Calculated properties

* Ti2CrNiIr2Al2 in P-4m2: r2SCAN meta-GGA theoretical band-gap energy 0.00 eV
* AgBi5Se8 in F-43m: HSE06 hybrid DFT theoretical band-gap energy 1.61 eV
* ZrTaNbN in P4/nmm: HSE06 hybrid DFT theoretical band-gap energy 0.00 eV
* C6H2F4 (tetrafluorobenzene) in P21/c, at 6 gigapascals: HSE06+D3(BJ) theoretical band-gap energy 4.64 eV
* red bronze KMo3O9 in C2/m: HSE06 hybrid DFT theoretical band-gap energy 1.10 eV
* black dioptase (CuSiO3) in R-3: r2SCAN+U theoretical band-gap energy 2.61 eV [observed: band gap 3.52 eV (dehydrated dioptase, powder, 300 K, UV-VIS reflectance)]
* Ca2RuSbO7 in Fd-3m, random substitutional alloy: HSE06 hybrid DFT theoretical band-gap energy 0.91 eV
* In12Bi3Sb in P4/mmm: HSE06 hybrid DFT theoretical band-gap energy 0.00 eV
* TiVB2 in Pmc21, superlattice with 2/2 periodicity: WC theoretical band-gap energy 0.00 eV
* HfPdSi in P-62m, (10-10) surface, 13.2 Å film: HISS theoretical band-gap energy 0.00 eV
* MnB2GeO6 in R-3, ISPIN = 1: r2SCAN meta-GGA theoretical band-gap energy 0.00 eV
* Bi1.5Au0.5Se3 in R-3m, random alloy: HSE06 hybrid DFT theoretical band-gap energy 0.42 eV